DFT results

At the HSE06 hybrid DFT level, SrYAuTe3 (P21/m) shows a calculated least direct gap of 1.06 eV, a calculated band gap with spin-orbit coupling of 0.78 eV and a calculated least direct gap with spin-orbit coupling of 0.98 eV. According to HSE06 hybrid DFT, Li2CeCu2S4 (C2/m, monoclinic) has a calculated least direct gap of 1.50 eV, a calculated band gap with spin-orbit coupling of 1.31 eV and a calculated least direct gap with spin-orbit coupling of 1.44 eV. At the r2SCAN meta-GGA level, AgZn2GaO4 (I-42m, tetragonal) shows a calculated least direct gap of 0.73 eV. In experiments on LiGaS2 (Pna21), the band gap is 4.15 eV (orthorhombic Pna21, single crystal, optical absorption). At the HSE06 hybrid DFT level, LiGaS2 (Pna21) shows a calculated least direct gap of 4.25 eV. At the HSE06 hybrid DFT level, BeSiN2 (Pca21) shows a calculated least direct gap of 7.17 eV. At the HSE06 hybrid DFT level, V2Se9 (C2/c) shows a calculated least direct gap of 1.75 eV. At the HSE06 hybrid DFT level, Hf2TeS6 (C2/m) shows a calculated least direct gap of 1.96 eV, a calculated band gap with spin-orbit coupling of 1.75 eV and a calculated least direct gap with spin-orbit coupling of 1.96 eV. According to r²SCAN+rVV10, Cs2Sc2NpS6 (C2/m) has a calculated least direct gap of 1.46 eV and a calculated band gap with spin-orbit coupling of 1.28 eV. At the HSE06 hybrid DFT level, Ca2SnI6 (P-31m, trigonal) shows a calculated least direct gap of 3.46 eV, a calculated band gap with spin-orbit coupling of 3.25 eV and a calculated least direct gap with spin-orbit coupling of 3.25 eV. In experiments on BaCu2GeSe4 (P3121), the optical gap is 1.91 eV (at an unstated temperature). According to r²SCAN+rVV10, BaCu2GeSe4 (P3121, trigonal) has a calculated least direct gap of 0.86 eV. At the HSE06 hybrid DFT level, Na3LaU2Se6 (C2/m, monoclinic) shows a calculated least direct gap of 0.91 eV. At the r²SCAN+rVV10 level, CsGd2Ag3Se5 (Cmcm, orthorhombic) shows a calculated least direct gap of 1.60 eV.